DFT results

With r²SCAN, we obtain for CaGeO3 (R-3) a shear modulus of elasticity of 71 GPa and an elastic modulus of 185 GPa. As measured, CaGeO3 (Pnma) has a shear modulus of 109.5 GPa (ultrasonic interferometry with synchrotron X-rays). With r²SCAN, we obtain for ErFeC2 (Amm2) a shear modulus of elasticity of 97.0 GPa, an elastic modulus of 243 GPa, a Poisson's ratio of 0.25, a mass density of 8.59 g/cm3, a bulk modulus of 153 GPa and an A_U of 0.53. With r²SCAN, we obtain for beta-VO(PO4) (Pnma) a shear modulus of elasticity of 37.7 GPa, an elastic modulus of 90.5 GPa, a Poisson's ratio of 0.20, a mass density of 3.23 g/cm3, a bulk modulus of 40.1 GPa and an A_U of 1.9. With r²SCAN, we obtain for TiPt5 (Cmmm) a shear modulus of elasticity of 94.3 GPa, an elastic modulus of 252 GPa, a Poisson's ratio of 0.34, a mass density of 18.7 g/cm3, a bulk modulus of 257 GPa and an A_U of 0.35. Calculations on CH4Co2O7P2 (C2/c) with r2SCAN+rVV10 yield a shear modulus of elasticity of 33.2 GPa, an elastic modulus of 87.7 GPa, a Poisson's ratio of 0.32, a mass density of 3.14 g/cm3, a bulk modulus of 81.2 GPa and an A_U of 0.40. Calculations on Mn2GaB2 (Cmmm) with r²SCAN yield a shear modulus of elasticity of 106 GPa, an elastic modulus of 253 GPa, a Poisson's ratio of 0.19, a mass density of 6.72 g/cm3, a bulk modulus of 127 GPa and an A_U of 0.87. Calculations on Rh8Zn (I4/mmm) with r²SCAN yield a shear modulus of elasticity of 120 GPa, an elastic modulus of 309 GPa, a Poisson's ratio of 0.29, a mass density of 11.9 g/cm3, a bulk modulus of 245 GPa and an A_U of 0.28. Calculations on Mg11HgB18O39 (P3m1) with r²SCAN yield a shear modulus of elasticity of 89 GPa and an elastic modulus of 228 GPa. With r²SCAN, we obtain for L12-ordered CoPt3 a shear modulus of elasticity of 96.4 GPa, an elastic modulus of 255 GPa, a Poisson's ratio of 0.33, a mass density of 18.4 g/cm3, a bulk modulus of 244 GPa and an A_U of 0.30. With r²SCAN, we obtain for BaZnF4 (Pnma) a shear modulus of elasticity of 27.1 GPa, an elastic modulus of 70.4 GPa, a Poisson's ratio of 0.30, a mass density of 5.23 g/cm3, a bulk modulus of 55.0 GPa and an A_U of 0.78. With r2SCAN+U, we obtain for BaCoO2 (P3121) a shear modulus of elasticity of 32 GPa and an elastic modulus of 85 GPa. With r²SCAN, we obtain for BaLaMg2Ni (P4/mmm) a shear modulus of elasticity of 22.0 GPa, an elastic modulus of 54.5 GPa, a Poisson's ratio of 0.24, a mass density of 4.35 g/cm3, a bulk modulus of 34.1 GPa and an A_U of 1.0. Calculations on PrB2O4Cl (P-1) with r2SCAN+rVV10 yield a shear modulus of elasticity of 41 GPa and an elastic modulus of 107 GPa. Calculations on La2Pt6Si (P-3m1) with r²SCAN yield a shear modulus of elasticity of 49.0 GPa, an elastic modulus of 133 GPa, a Poisson's ratio of 0.36, a mass density of 14.5 g/cm3, a bulk modulus of 158 GPa and an A_U of 0.70. With r²SCAN, we obtain for Ba2Ni5Si4 (C2/m) a shear modulus of elasticity of 27.4 GPa, an elastic modulus of 73.2 GPa, a Poisson's ratio of 0.33, a mass density of 5.62 g/cm3, a bulk modulus of 73.0 GPa and an A_U of 4.9. Calculations on Zr4CoCuAs2 (Pm) with r²SCAN yield a shear modulus of elasticity of 81.6 GPa, an elastic modulus of 205 GPa, a Poisson's ratio of 0.26, a mass density of 7.40 g/cm3, a bulk modulus of 140 GPa and an A_U of 0.35. With r²SCAN, we obtain for Sc4PtAg3 (P4/mmm) a shear modulus of elasticity of 36.4 GPa, an elastic modulus of 97.5 GPa, a Poisson's ratio of 0.34, a mass density of 7.50 g/cm3, a bulk modulus of 100 GPa and an A_U of 0.49. With r²SCAN, we obtain for Hf9Mo4S (P63/mmc) a shear modulus of elasticity of 33.9 GPa, an elastic modulus of 94.0 GPa, a Poisson's ratio of 0.39, a mass density of 12.2 g/cm3 and a bulk modulus of 139 GPa. Calculations on Na3VO4 (Pnma) with r²SCAN yield a shear modulus of elasticity of 22 GPa and an elastic modulus of 54 GPa. Calculations on BaVOF4 (Fdd2) with r2SCAN+U yield a shear modulus of elasticity of 24.6 GPa, an elastic modulus of 64.0 GPa, a Poisson's ratio of 0.30, a mass density of 4.65 g/cm3, a bulk modulus of 53.1 GPa and an A_U of 0.23. With r²SCAN, we obtain for Pd9ZnBi2 (P4/mmm) a shear modulus of elasticity of 46.1 GPa, an elastic modulus of 126 GPa, a Poisson's ratio of 0.36, a mass density of 12.2 g/cm3, a bulk modulus of 151 GPa and an A_U of 0.48. With r²SCAN, we obtain for MgTi4N5 (C2/m) a shear modulus of elasticity of 197 GPa and an elastic modulus of 475 GPa. Calculations on rock-salt BaPo with r2SCAN+rVV10 yield a shear modulus of elasticity of 17 GPa and an elastic modulus of 43 GPa. Calculations on ZrCuPS (P3m1) with r²SCAN yield a shear modulus of elasticity of 57 GPa and an elastic modulus of 146 GPa.